Calculated properties

- Sc4HfTiIn6 (I4/mmm, tetragonal), under biaxial strain of +2.25% in the (001) plane: PET-OMat-S (machine-learned potential) V/N 22 Å³/atom
- beta-uranyl oxide (P2_1, monoclinic): optB88-vdW V/N 15 Å³/atom [expt.: UO3 (Pm-3m): volume = 17.82 Å³/atom (diffraction)]
- Cu2Ge2MoTe5 (P-1, triclinic): r2SCAN+rVV10 V/N 25 Å³/atom
- PtTeSe (P21/m): r2SCAN+D4 V/N 23 Å³/atom
- TlBr2 (Pnna, orthorhombic): r2SCAN+rVV10 V/N 35 Å³/atom [expt.: volume = 36.14 Å³/atom (diffraction)]
- GeVSe3 (P2_1/m, monoclinic): r2SCAN+rVV10 V/N 22 Å³/atom
- CeAg2In (P4_2/mmc, tetragonal): PET-OMat-S (machine-learned potential) V/N 24 Å³/atom [expt.: CeAg2In (Fm-3m): volume = 22.45 Å³/atom (diffraction)]
- CdZnS2 (P-4m2, tetragonal): Stillinger-Weber (force field) V/N 22 Å³/atom
- MnRuSn4 (I422, tetragonal): r²SCAN V/N 20 Å³/atom
- Mg2IrIn3 (P6_3/mmc, hexagonal): r²SCAN V/N 21 Å³/atom
- CaPdAs (I4_1md, tetragonal): r2SCAN+rVV10 V/N 21 Å³/atom
- RbTlHfF6 (P312): SCAN V/N 21 Å³/atom
- gillespite-type BaCrSi4O10: r2SCAN+U V/N 14 Å³/atom [expt.: volume = 14.23 Å³/atom (diffraction)]
- K2UPuO6 (Fm-3m): r2SCAN+U V/N 16 Å³/atom
- Tl2CuAsO4 (P2_1, monoclinic): r²SCAN V/N 17 Å³/atom
- Na4UZr3Te8 (R-3m): r2SCAN+rVV10 V/N 29 Å³/atom